DFT results

In experiments on Sc2O3 (Ia-3), the bulk modulus is 188 GPa (isothermal).
Task: estimate the DFT-r2SCAN result for Sc₂O₃ in R3̄.
Answer: bulk modulus B 152 GPa

Task: estimate the DFT-r2SCAN result for Ca₂InSbO₆ in R3.
Answer: bulk modulus B 148 GPa

Q: What does DFT (LDA) give for Hf₂MoAg in Fm3̄m?
A: The bulk modulus B is 170 GPa.

Task: estimate the DFT-r2SCAN result for TaW₈ in I4/mmm.
Answer: bulk modulus B 306 GPa

Q: What does r²SCAN+rVV10 give for C₁₁H₁₃CuN₅O₄ in P1̄?
A: The bulk modulus B is 20 GPa.

Task: estimate the DFT-r2SCAN result for Zr₂MnNi₃ in P6₃/mmc.
Answer: bulk modulus B 153 GPa

Q: What does DFT-r2SCAN give for Ca₂Ni₃AuGe₄ in P4̄m2?
A: The bulk modulus B is 104 GPa.

Q: What does DFT-r2SCAN give for YZn₂Sn₂ in Cmcm?
A: The bulk modulus B is 70 GPa.